Computed values

| compound | space group | functional | volume [Å³/atom] | lab value |
|---|---|---|---|---|
| cubic Np | Im-3m, no. 229 | BEEF-vdW | 17.9 | Np (Pnma): volume 19.22 Å³/atom (diffraction) |